Calculated properties

Q: What does HSE give for trigonal Sn1 Te2 [P3̄m1, No. 164]?
A: The density of states N(E) averaged over approximately EF ± 0.2 eV is 0.530 states/eV per atom and the Fermi-surface average of vF is 8.800 10⁵ m/s.

Task: estimate the optB88-vdW result for cubic Bi1 Cu1 Pb1 [F4̄3m, No. 216].
Answer: density of states N(E) averaged over approximately EF ± 0.2 eV 0.350 states/eV per atom and Fermi-surface average of vF 5.690 10⁵ m/s

Q: What does r²SCAN give for B2 RuAl [Pm-3m]?
A: The density of states N(E) averaged over approximately EF ± 0.2 eV is 0.749 states/eV per atom, the Fermi-surface average of vF is 5.875 10⁵ m/s, the Voigt–Reuss–Hill shear modulus is 118.7 GPa, the E_VRH is 302.5 GPa, the second-order elastic constant C11 is 352.5 GPa and the second-order elastic constant C12 is 158.9 GPa.
In experiments on it, the shear modulus is 106 GPa (polycrystal, experimental column of Table 8) and the Young's modulus is 267 GPa (B2).

Task: estimate the WC result for tetragonal Ga1 Si1 Ti4 [I422, No. 97].
Answer: density of states N(E) averaged over approximately EF ± 0.2 eV 0.903 states/eV per atom